First-principles data

DFT-PBEsol gives NbC (space group P-6m2) a lowest optical phonon frequency at Γ (imaginary shown as negative) of 500.2 cm^-1, an average linear thermal expansion coefficient at room temperature of 6.554 10⁻⁶/K, an α$_{⊥c}$(300 K) of 6.694 10⁻⁶/K, a c-axis coefficient of thermal expansion (CTE) at room temperature of 6.274 10⁻⁶/K, a heat-capacity-weighted average of the mode Grüneisen parameters at room temperature of 1.907 and a C$_p$(300 K) of 40.48 J/(mol K). When NbC (Fm-3m) is measured, the linear thermal expansion coefficient is 6.65 10⁻⁶/K (293 to 1373 K) and the heat capacity is 36.23 J/(mol K) (single crystal, 298 K). When NbC (face-centred cubic, Fm-3m) is measured, the linear thermal expansion coefficient is 6.5 10⁻⁶/K (293 to 1273 K) and the linear thermal expansion coefficient is 6.84 10⁻⁶/K. DFT-PBEsol gives C54-titanium disilicide (TiSi2) (at 4 GPa) a lowest optical phonon frequency at Γ (imaginary shown as negative) of 196.1 cm^-1, an average linear thermal expansion coefficient at room temperature of 7.862 10⁻⁶/K, a heat-capacity-weighted average of the mode Grüneisen parameters at room temperature of 1.510, a C$_p$(300 K) of 64.62 J/(mol K) and an entropy at 298.15 K of 58.98 J/(mol K). In experiments on TiSi2 (Fddd) at ambient pressure, the linear thermal expansion coefficient is 10 10⁻⁶/K, the heat capacity is 65.5 J/(mol K) (298.15 K) and the standard entropy is 61.1 J/(mol K) (298.15 K). DFT-PBEsol predicts that A15 V$_3$Sb has a lowest optical phonon frequency at Γ (imaginary shown as negative) of 110.5 cm^-1, an average linear thermal expansion coefficient at room temperature of 8.053 10⁻⁶/K, a heat-capacity-weighted average of the mode Grüneisen parameters at room temperature of 1.738, a C$_p$(300 K) of 93.76 J/(mol K) and an entropy at 298.15 K of 106.88 J/(mol K). DFT-PBEsol gives rutile germanium oxide (GeO2) (at 12 GPa) a lowest optical phonon frequency at Γ (imaginary shown as negative) of 126.8 cm^-1, an average linear thermal expansion coefficient at room temperature of 3.585 10⁻⁶/K, an α$_{⊥c}$(300 K) of 3.933 10⁻⁶/K, a c-axis coefficient of thermal expansion (CTE) at room temperature of 2.888 10⁻⁶/K, a heat-capacity-weighted average of the mode Grüneisen parameters at room temperature of 1.004 and a C$_p$(300 K) of 50.25 J/(mol K). In the lab, GeO2 (crII, P42/mnm) at ambient pressure shows a heat capacity of 50.166 J/(mol K) (298.15 K). In the lab, GeO2 (rutile, P42/mnm) at ambient pressure shows a linear thermal expansion coefficient of 6.1 10⁻⁶/K (in the basal plane, 298 K) and a Grüneisen parameter of 1.166 (293 K, thermal, from Hill average bulk modulus, ultrasonic pulse). In the lab, GeO2 (tetragonal, P42/mnm) at ambient pressure shows a linear thermal expansion coefficient of 4.51 10⁻⁶/K (300 K, directional average) and a linear thermal expansion coefficient of 1.61 10⁻⁶/K (along c, 300 K). DFT-PBEsol gives hexagonal lithium iodide (LiI) a lowest optical phonon frequency at Γ (imaginary shown as negative) of 27.54 cm^-1, an average linear thermal expansion coefficient at room temperature of 18.99 10⁻⁶/K, an α$_{⊥c}$(300 K) of 21.92 10⁻⁶/K, a c-axis coefficient of thermal expansion (CTE) at room temperature of 13.12 10⁻⁶/K, a heat-capacity-weighted average of the mode Grüneisen parameters at room temperature of 0.761 and a C$_p$(300 K) of 46.82 J/(mol K). As measured, LiI (Fm-3m) has a linear thermal expansion coefficient of 56 10⁻⁶/K (273 to 350 K), a linear thermal expansion coefficient of 59.4 10⁻⁶/K (300 K), a Grüneisen parameter of 2.22 (298.15 K, thermodynamic) and a heat capacity of 51 J/(mol K) (298.15 K, evaluated compilation). As measured, LiI (NaCl structure, Fm-3m) has a linear thermal expansion coefficient of 59 10⁻⁶/K (298 K, dilatometer). PET-OMAD-S (machine-learned potential) predicts that MoSTe (space group F-43m) has a lowest optical phonon frequency at Γ (imaginary shown as negative) of 69.78 cm^-1, an average linear thermal expansion coefficient at room temperature of 3.924 10⁻⁶/K, a heat-capacity-weighted average of the mode Grüneisen parameters at room temperature of 0.426, a C$_p$(300 K) of 68.25 J/(mol K) and an entropy at 298.15 K of 97.86 J/(mol K). DFT-PBEsol predicts that MgZnSe2 (space group R3m) has a lowest optical phonon frequency at Γ (imaginary shown as negative) of 50.76 cm^-1, an average ε$_∞$ of 6.013, an average linear thermal expansion coefficient at room temperature of 6.278 10⁻⁶/K, a heat-capacity-weighted average of the mode Grüneisen parameters at room temperature of 0.650, a C$_p$(300 K) of 93.56 J/(mol K) and an entropy at 298.15 K of 138.68 J/(mol K). DFT (LDA) gives half-Heusler magnesium silver antimonide (MgAgSb) a lowest optical phonon frequency at Γ (imaginary shown as negative) of 143.2 cm^-1, an average linear thermal expansion coefficient at room temperature of 15.10 10⁻⁶/K, a heat-capacity-weighted average of the mode Grüneisen parameters at room temperature of 1.825, a C$_p$(300 K) of 73.92 J/(mol K) and an entropy at 298.15 K of 116.28 J/(mol K). In experiments on it, the linear thermal expansion coefficient is 21 10⁻⁶/K (300 to 693 K, high-temperature powder X-ray diffraction). PET-OMAD-S (machine-learned potential) predicts that AlCu$_2$Li (space group Fm$\bar{3}$m) has a lowest optical phonon frequency at Γ (imaginary shown as negative) of 128.9 cm^-1, an average linear thermal expansion coefficient at room temperature of 19.14 10⁻⁶/K, a heat-capacity-weighted average of the mode Grüneisen parameters at room temperature of 1.755, a C$_p$(300 K) of 90.48 J/(mol K) and an entropy at 298.15 K of 113.20 J/(mol K). PET-OMAD-S (machine-learned potential) predicts that Cd$_3$STe$_2$ (space group I$\bar{4}$m2) has a lowest optical phonon frequency at Γ (imaginary shown as negative) of 31.64 cm^-1, an average linear thermal expansion coefficient at room temperature of 4.062 10⁻⁶/K, a heat-capacity-weighted average of the mode Grüneisen parameters at room temperature of 0.419, a C$_p$(300 K) of 144.42 J/(mol K) and an entropy at 298.15 K of 265.26 J/(mol K). DFT-PBEsol gives wurtzite zinc(II) sulfide (ZnS) (space group P6$_3$mc) a lowest optical phonon frequency at Γ (imaginary shown as negative) of 68.95 cm^-1, an average linear thermal expansion coefficient at room temperature of 6.502 10⁻⁶/K, an α$_{⊥c}$(300 K) of 6.879 10⁻⁶/K, a c-axis coefficient of thermal expansion (CTE) at room temperature of 5.747 10⁻⁶/K, a heat-capacity-weighted average of the mode Grüneisen parameters at room temperature of 0.792 and a C$_p$(300 K) of 45.20 J/(mol K). Experimentally, ZnS (P63mc) has a linear thermal expansion coefficient of 6.2 10⁻⁶/K (wurtzite 2H, 298 K, average coefficient). Experimentally, ZnS (phase not stated) has a heat capacity of 11 cal/(mol K). Experimentally, ZnS (zincblende, F-43m) has a Grüneisen parameter of -0.14 (low-temperature limit, from thermal expansion). DFT-PBEsol gives niobium diarsenide (NbAs2) (space group C2/m) a lowest optical phonon frequency at Γ (imaginary shown as negative) of 131.6 cm^-1, an average linear thermal expansion coefficient at room temperature of 6.861 10⁻⁶/K, a heat-capacity-weighted average of the mode Grüneisen parameters at room temperature of 1.314, a C$_p$(300 K) of 69.72 J/(mol K) and an entropy at 298.15 K of 85.56 J/(mol K). DFT-PBEsol predicts that Hf$_2$ZrC$_3$ (space group Immm) has a lowest optical phonon frequency at Γ (imaginary shown as negative) of 149.2 cm^-1, an average linear thermal expansion coefficient at room temperature of 5.322 10⁻⁶/K, a heat-capacity-weighted average of the mode Grüneisen parameters at room temperature of 1.569, a C$_p$(300 K) of 114.06 J/(mol K) and an entropy at 298.15 K of 113.28 J/(mol K). DFT-PBE predicts that delafossite copper(I) aluminate (CuAlO2) (space group R$\bar{3}$m) has a lowest optical phonon frequency at Γ (imaginary shown as negative) of 148.1 cm^-1, an average linear thermal expansion coefficient at room temperature of 7.258 10⁻⁶/K, an α$_{⊥c}$(300 K) of 9.590 10⁻⁶/K, a c-axis coefficient of thermal expansion (CTE) at room temperature of 2.594 10⁻⁶/K, a heat-capacity-weighted average of the mode Grüneisen parameters at room temperature of 1.202 and a C$_p$(300 K) of 72.84 J/(mol K). Experiment gives CuAlO2 (R-3m) a linear thermal expansion coefficient of 4.1 10⁻⁶/K (delafossite, along c, 298 to 1273 K) and a linear thermal expansion coefficient of 11.2 10⁻⁶/K (delafossite, along a, 298 to 1273 K). DFT-PBEsol gives Ru$_2$AlTi (space group P4/mmm) a lowest optical phonon frequency at Γ (imaginary shown as negative) of 159.6 cm^-1, an average linear thermal expansion coefficient at room temperature of 7.143 10⁻⁶/K, an α$_{⊥c}$(300 K) of 7.006 10⁻⁶/K, a c-axis coefficient of thermal expansion (CTE) at room temperature of 7.417 10⁻⁶/K, a heat-capacity-weighted average of the mode Grüneisen parameters at room temperature of 1.754 and a C$_p$(300 K) of 92.56 J/(mol K). PET-OMAD-S (machine-learned potential) predicts that Li2PtIn (space group F-43m) has a lowest optical phonon frequency at Γ (imaginary shown as negative) of 134.7 cm^-1, an average linear thermal expansion coefficient at room temperature of 16.37 10⁻⁶/K, a heat-capacity-weighted average of the mode Grüneisen parameters at room temperature of 1.603, a C$_p$(300 K) of 91.84 J/(mol K) and an entropy at 298.15 K of 128.24 J/(mol K). PET-OMAD-S (machine-learned potential) gives delafossite YCuO2 (space group R-3m) a lowest optical phonon frequency at Γ (imaginary shown as negative) of 139.1 cm^-1, an average linear thermal expansion coefficient at room temperature of 2.732 10⁻⁶/K, a heat-capacity-weighted average of the mode Grüneisen parameters at room temperature of 0.440, a C$_p$(300 K) of 81.28 J/(mol K) and an entropy at 298.15 K of 93.56 J/(mol K). PET-OMAD-S (machine-learned potential) gives inverse perovskite InSc$_3$N a lowest optical phonon frequency at Γ (imaginary shown as negative) of 150.4 cm^-1, an average linear thermal expansion coefficient at room temperature of 8.948 10⁻⁶/K, a heat-capacity-weighted average of the mode Grüneisen parameters at room temperature of 1.379, a C$_p$(300 K) of 110.20 J/(mol K) and an entropy at 298.15 K of 127.05 J/(mol K). PET-OMAD-S (machine-learned potential) predicts that carborundum (SiC) (space group Imm2) has a lowest optical phonon frequency at Γ (imaginary shown as negative) of 299.5 cm^-1, an average linear thermal expansion coefficient at room temperature of 3.054 10⁻⁶/K, a heat-capacity-weighted average of the mode Grüneisen parameters at room temperature of 0.747, a C$_p$(300 K) of 29.84 J/(mol K) and an entropy at 298.15 K of 21.20 J/(mol K). Measurements on SiC (phase not stated) find a linear thermal expansion coefficient of 4.7 10⁻⁶/K (mean value), a Grüneisen parameter of 0.76 (300 K) and a standard entropy of 16.6 J/(mol K) (298 K). Measurements on SiC (α (hexagonal), P63mc) find a heat capacity of 26.9 J/(mol K) (298 K). DFT-PBEsol predicts that InBN$_2$ (space group P$\bar{4}$m2) has a lowest optical phonon frequency at Γ (imaginary shown as negative) of 242.5 cm^-1, an average linear thermal expansion coefficient at room temperature of 5.574 10⁻⁶/K, an α$_{⊥c}$(300 K) of 7.285 10⁻⁶/K, a c-axis coefficient of thermal expansion (CTE) at room temperature of 2.154 10⁻⁶/K, a heat-capacity-weighted average of the mode Grüneisen parameters at room temperature of 1.351 and a C$_p$(300 K) of 64.88 J/(mol K). DFT-PBEsol predicts that Pd3Lu (space group Pm-3m) has a lowest optical phonon frequency at Γ (imaginary shown as negative) of 116.5 cm^-1, an average linear thermal expansion coefficient at room temperature of 11.37 10⁻⁶/K, a heat-capacity-weighted average of the mode Grüneisen parameters at room temperature of 2.146, a C$_p$(300 K) of 100.12 J/(mol K) and an entropy at 298.15 K of 155.04 J/(mol K). DFT-PBEsol gives w-boron nitride (BN) (space group P6$_3$mc) (at 16 GPa) a lowest optical phonon frequency at Γ (imaginary shown as negative) of 470.8 cm^-1, an average linear thermal expansion coefficient at room temperature of 1.286 10⁻⁶/K, an α$_{⊥c}$(300 K) of 1.280 10⁻⁶/K, a c-axis coefficient of thermal expansion (CTE) at room temperature of 1.298 10⁻⁶/K, a heat-capacity-weighted average of the mode Grüneisen parameters at room temperature of 0.764 and a C$_p$(300 K) of 15.320 J/(mol K). As measured, BN (wurtzite (w-BN), P63mc) at ambient pressure has a linear thermal expansion coefficient of 2.7 10⁻⁶/K. As measured, BN (wurtzite, P63mc) at ambient pressure has a linear thermal expansion coefficient of 2.3 10⁻⁶/K (in the basal plane, 300 K), a linear thermal expansion coefficient of 2.7 10⁻⁶/K (along c, 300 K) and a heat capacity of 16.63 J/(mol K) (298 K). DFT-PBEsol predicts that YCo2Si2 (space group I4/mmm) has a lowest optical phonon frequency at Γ (imaginary shown as negative) of 176.9 cm^-1, an average linear thermal expansion coefficient at room temperature of 8.188 10⁻⁶/K, a heat-capacity-weighted average of the mode Grüneisen parameters at room temperature of 1.523, a C$_p$(300 K) of 110.95 J/(mol K) and an entropy at 298.15 K of 118.15 J/(mol K). PET-OMAD-S (machine-learned potential) predicts that L12 scandium trialuminide (ScAl3) has a lowest optical phonon frequency at Γ (imaginary shown as negative) of 227.4 cm^-1, an average linear thermal expansion coefficient at room temperature of 14.94 10⁻⁶/K, a heat-capacity-weighted average of the mode Grüneisen parameters at room temperature of 1.688, a C$_p$(300 K) of 91.32 J/(mol K) and an entropy at 298.15 K of 95.84 J/(mol K). Experiment gives it a linear thermal expansion coefficient of 16 10⁻⁶/K (polycrystal, 298 to 1173 K, push-rod dilatometry).